Task: estimate the r²SCAN result for cubic CoPtBe2 (No. 225).
Answer: volume 10.1 Å³ per atom

Q: What does r²SCAN give for Ti2AlB (P63/mmc)?
A: The volume is 15.0 Å³ per atom.

Experiment gives ZnS (F-43m) a volume of 19.09 Å³/atom (diffraction).
Task: estimate the PET-OMAD-S+D3(BJ) (machine-learned potential) result for sphalerite (zinc sulfide).
Answer: volume 18.7 Å³ per atom

Q: What does r²SCAN give for tetragonal NbMoH4 (No. 123)?
A: The volume is 7.4 Å³ per atom.